## Sr2Bi2O2S3 in C2/m
r²SCAN results
heat capacity at 50 K and constant volume: 72.9 J/(mol K)
heat capacity at 100 K and constant volume: 135.9 J/(mol K)
heat capacity at 200 K and constant volume: 186.3 J/(mol K)
heat capacity at 298 K and constant volume: 204.3 J/(mol K)
heat capacity at 600 K and constant volume: 218.7 J/(mol K)
heat capacity at 1000 K and constant volume: 222.3 J/(mol K)

## LaPt4Zn in P-6m2
r²SCAN results
energy above the convex hull: 51 meV per atom
cohesive energy per atom: 5.55 eV per atom
total density of states (TDOS) at EF: 0.63 per eV per atom
band value of the electronic specific heat coefficient: 8.94 mJ/(mol K²)
mass density: 14.76 g/cc
ΔEf with SOC: -0.839 eV per atom

## CdIn2GeN4 in I-42m
r²SCAN results
50 K vibrational entropy: 15.2 J/(mol K)
100 K vibrational entropy: 51.2 J/(mol K)
200 K vibrational entropy: 116.8 J/(mol K)
298 K vibrational entropy: 171.2 J/(mol K)
600 K vibrational entropy: 289.6 J/(mol K)
1000 K vibrational entropy: 386.4 J/(mol K)

## ZnO in R3m
r²SCAN results
heat capacity at 50 K and constant volume: 8.0 J/(mol K)
heat capacity at 100 K and constant volume: 18.0 J/(mol K)
heat capacity at 200 K and constant volume: 32.2 J/(mol K)
heat capacity at 298 K and constant volume: 39.8 J/(mol K)
heat capacity at 600 K and constant volume: 47.0 J/(mol K)
heat capacity at 1000 K and constant volume: 48.8 J/(mol K)
observed: ZnO (zincite, P63mc): heat capacity = 40.25 J/(mol K) (298 K)

## Ti2VAu in P42/mmc
PBEsol+DMFT results
electronic specific-heat coefficient γ: 11.560 mJ/(mol K²)

## ordered Hf0.5Ti1.5Mn in P4/mmm
r²SCAN results
energy above the convex hull: 71 meV per atom
cohesive energy per atom: 4.50 eV per atom
total density of states (TDOS) at EF: 1.25 per eV per atom
band value of the electronic specific heat coefficient: 8.85 mJ/(mol K²)
mass density: 7.31 g/cc
ΔEf with SOC: -0.027 eV per atom

## ordered AgAlSe0.5S1.5 in C2
r²SCAN results
50 K vibrational entropy: 22.8 J/(mol K)
100 K vibrational entropy: 51.6 J/(mol K)
200 K vibrational entropy: 98.0 J/(mol K)
298 K vibrational entropy: 131.6 J/(mol K)
600 K vibrational entropy: 196.8 J/(mol K)
1000 K vibrational entropy: 246.8 J/(mol K)

## Tl2AlCr2Se6 in C2/m
r²SCAN results
energy above the convex hull: 44 meV per atom
cohesive energy per atom: 3.46 eV per atom
total density of states (TDOS) at EF: 0.28 per eV per atom
band value of the electronic specific heat coefficient: 7.3 mJ/(mol K²)
mass density: 6.24 g/cc
ΔEf with SOC: -0.723 eV per atom

## PtAl with 3 of 12 Al atoms replaced by In
r²SCAN results
volume change relative to the constituent elements: -8.80 %
formation energy: -0.938 eV/atom
signed distance to the convex hull of competing phases (negative if stable): 0.044 eV/atom

## TaNiRuZn in F-43m
r²SCAN results
energy above the convex hull: 83 meV per atom
cohesive energy per atom: 5.38 eV per atom
total density of states (TDOS) at EF: 0.67 per eV per atom
band value of the electronic specific heat coefficient: 6.28 mJ/(mol K²)
mass density: 12.19 g/cc
ΔEf with SOC: -0.290 eV per atom

## V2NiPd in P4/mmm
r²SCAN results
energy above the convex hull: 64 meV per atom
cohesive energy per atom: 4.70 eV per atom
total density of states (TDOS) at EF: 0.94 per eV per atom
band value of the electronic specific heat coefficient: 8.88 mJ/(mol K²)
mass density: 8.54 g/cc

## Nb2Fe in I4/mmm, (100) surface, 6.2 Å film
PBEsol+DMFT results
electronic specific-heat coefficient γ: 28.026 mJ/(mol K²)

## CuGa5O8 in F-43m
r²SCAN results
energy above the convex hull: 82 meV per atom
cohesive energy per atom: 4.76 eV per atom
total density of states (TDOS) at EF: 0.21 per eV per atom
band value of the electronic specific heat coefficient: 7.0 mJ/(mol K²)
mass density: 6.22 g/cc

## LiZrNiGa in F-43m
r²SCAN results
50 K vibrational entropy: 5.6 J/(mol K)
100 K vibrational entropy: 28.0 J/(mol K)
200 K vibrational entropy: 72.0 J/(mol K)
298 K vibrational entropy: 105.2 J/(mol K)
600 K vibrational entropy: 170.4 J/(mol K)
1000 K vibrational entropy: 220.4 J/(mol K)

## OsRhPtNi in Pmmm
PBEsol+DMFT results
electronic specific-heat coefficient γ: 14.188 mJ/(mol K²)

## La5Rh3 in P-1
r²SCAN results
energy above the convex hull: 0.0 meV per atom
cohesive energy per atom: 5.17 eV per atom
total density of states (TDOS) at EF: 0.71 per eV per atom
band value of the electronic specific heat coefficient: 13.36 mJ/(mol K²)
mass density: 7.28 g/cc

## Co in Fm-3m, (111) surface, 6.0 Å film
PBEsol+DMFT results
electronic specific-heat coefficient γ: 15.72 mJ/(mol K²)

## RbTeCl6 in R-3m
r2SCAN+rVV10 results
energy above the convex hull: 38 meV per atom
cohesive energy per atom: 2.52 eV per atom
total density of states (TDOS) at EF: 0.37 per eV per atom
band value of the electronic specific heat coefficient: 6.96 mJ/(mol K²)
mass density: 3.08 g/cc
ΔEf with SOC: -1.108 eV per atom

## TaNb2Mo2 in Cmcm
r²SCAN results
energy above the convex hull: 9 meV per atom
cohesive energy per atom: 6.55 eV per atom
total density of states (TDOS) at EF: 0.75 per eV per atom
band value of the electronic specific heat coefficient: 8.90 mJ/(mol K²)
mass density: 10.97 g/cc
ΔEf with SOC: -0.134 eV per atom

## Cr5Os in P4/mmm
r²SCAN results
energy above the convex hull: 89 meV per atom
cohesive energy per atom: 4.17 eV per atom
total density of states (TDOS) at EF: 0.50 per eV per atom
band value of the electronic specific heat coefficient: 7.14 mJ/(mol K²)
mass density: 9.68 g/cc
ΔEf with SOC: 0.087 eV per atom

## Ta2MoN3 in Pmc21
PBEsol+DMFT results
electronic specific-heat coefficient γ: 7.548 mJ/(mol K²)

## Ag6Au12Sb in R-3
r²SCAN results
energy above the convex hull: 104 meV per atom
cohesive energy per atom: 3.16 eV per atom
total density of states (TDOS) at EF: 0.28 per eV per atom
band value of the electronic specific heat coefficient: 12.5 mJ/(mol K²)
mass density: 14.83 g/cc
ΔEf with SOC: 0.049 eV per atom

## amorphous Ge47Te27Se26
r2SCAN+rVV10 results
remark: a learned potential made the glass
phonon contribution to the entropy at room temperature: 5.20 k_B per atom
ZPE: 23.4 meV per atom

## Ca2N2S in C2/c
r²SCAN results
heat capacity at 50 K and constant volume: 19.5 J/(mol K)
heat capacity at 100 K and constant volume: 58.5 J/(mol K)
heat capacity at 200 K and constant volume: 94.5 J/(mol K)
heat capacity at 298 K and constant volume: 106.0 J/(mol K)
heat capacity at 600 K and constant volume: 116.5 J/(mol K)
heat capacity at 1000 K and constant volume: 121.0 J/(mol K)

## Fe5Si in P-3m1
r²SCAN results
heat capacity at 50 K and constant volume: 16.8 J/(mol K)
heat capacity at 100 K and constant volume: 65.4 J/(mol K)
heat capacity at 200 K and constant volume: 117.6 J/(mol K)
heat capacity at 298 K and constant volume: 133.8 J/(mol K)
heat capacity at 600 K and constant volume: 145.2 J/(mol K)
heat capacity at 1000 K and constant volume: 148.2 J/(mol K)

## AlN in R3m
r²SCAN results
lowest ω_opt(Γ) (< 0 if imaginary): 145.0 cm-1
αV/3 (300 K): 2.942 ×10⁻⁶ K⁻¹
in-plane (⊥ c) coefficient of linear thermal expansion at room temperature: 3.077 ×10⁻⁶ K⁻¹
linear expansion coefficient α∥c at room temperature: 2.672 ×10⁻⁶ K⁻¹
mode-averaged Grüneisen parameter at room temperature: 0.794
heat capacity at room temperature under constant pressure: 29.68 J/(mol K)
observed: AlN (P63mc): linear thermal expansion coefficient = 5.3 10⁻⁶/K (in the basal plane, 293 to 1073 K), heat capacity = 30.4 J/(mol K); AlN (hexagonal, P63mc): linear thermal expansion coefficient = 4.15 10⁻⁶/K (along c); AlN (wurtzite, P63mc): linear thermal expansion coefficient = 4.3 10⁻⁶/K (ceramic, 298 to 673 K)

## V5Fe in Cmmm
PBEsol+DMFT results
electronic specific-heat coefficient γ: 17.694 mJ/(mol K²)

## SrCaPdAg in Amm2
r²SCAN results
energy above the convex hull: 22 meV per atom
cohesive energy per atom: 3.18 eV per atom
total density of states (TDOS) at EF: 0.44 per eV per atom
band value of the electronic specific heat coefficient: 4.12 mJ/(mol K²)
mass density: 5.24 g/cc

## Ba2Ir2Zn3Ga in Cm
r²SCAN results
energy above the convex hull: 62 meV per atom
cohesive energy per atom: 3.60 eV per atom
total density of states (TDOS) at EF: 0.58 per eV per atom
band value of the electronic specific heat coefficient: 10.96 mJ/(mol K²)
mass density: 8.35 g/cc
ΔEf with SOC: -0.384 eV per atom

## MgGa2SnN4 in I-42m
r²SCAN results
lowest ω_opt(Γ) (< 0 if imaginary): 175.0 cm-1
αV/3 (300 K): 3.807 ×10⁻⁶ K⁻¹
mode-averaged Grüneisen parameter at room temperature: 0.792
heat capacity at room temperature under constant pressure: 143.52 J/(mol K)
298.15 K entropy: 133.28 J/(mol K)

## Ba2CuO3 in Immm
PBEsol+DMFT results
electronic specific-heat coefficient γ: 1.980 mJ/(mol K²)

## Mg3SbN in Pm-3m
r²SCAN results
heat capacity at 50 K and constant volume: 19.5 J/(mol K)
heat capacity at 100 K and constant volume: 54.5 J/(mol K)
heat capacity at 200 K and constant volume: 93.0 J/(mol K)
heat capacity at 298 K and constant volume: 108.0 J/(mol K)
heat capacity at 600 K and constant volume: 120.0 J/(mol K)
heat capacity at 1000 K and constant volume: 123.0 J/(mol K)